Computed values

formula & space group & case & theory & remark & result & experiment \\
\hline
Sc6SnTe10 & R-3m, rhombohedral & (0001) in-plane biaxial strain of -1.5% & r²SCAN+D3(BJ) & - & calculated smallest direct gap 0.851 eV & - \\
MgCdSSe & P3m1, trigonal & - & PBEsol & - & lowest optical phonon at the zone centre (negative if imaginary) 25.66 cm⁻¹; mean electronic relative permittivity 5.438; long-wavelength refractive index (mean over directions) 2.332; birefringence (extraordinary less ordinary index) 0.011 & - \\
anatase titanium dioxide & I41/amd, tetragonal & complex formed by nitrogen at the oxygen position and fluorine at the oxygen position & r²SCAN & F_O–N_O(+6) has rearranged away from the named sites; F_O–N_O(+6) may not be converged & binding energy (positive if they attract) (F_O(+1) + N_O(+5) → F_O–N_O(+6)) -0.17 eV & - \\
KGdTe2 & R-3m & +1.6% uniaxial strain along [0001], other dimensions held & TASK & - & largest spin moment on one atom 6.785 μB & - \\
ReNa3Rb2O6 & C2/m, monoclinic & oxygen monovacancy, Wyck. 4i, x/a = 0.3, y/b = 0, z/c = 0.67 & HSE06 & further charges may be stable & transition level above valence band (+2/+1) 2.03 eV; transition level below conduction band (+2/+1) 1.51 eV & - \\
farringtonite-type cobalt phosphate & - & - & r²SCAN+U+rVV10 & - & bulk modulus 89 GPa & bulk modulus 75 GPa (farringtonite-type monoclinic, 300 K, high-pressure powder XRD) \\
ZnSr2N2 & I4/mmm, tetragonal & temp. 600 K & r²SCAN & - & lattice thermal conductivity within one 100 nm grain (a) 2.6 W/(m K); lattice thermal conductivity within one 100 nm grain (b) 2.6 W/(m K); lattice thermal conductivity within one 100 nm grain (c) 3.4 W/(m K) & - \\
PdMn2O6 & P-31m, trigonal & temp. 600 K & r²SCAN+U+rVV10 & - & cubic forces at classical thermal displacements percent of harmonic 18; four phonon percent of heat carrying phonons scattering 7; tunnelling percent of conductivity 1 & - \\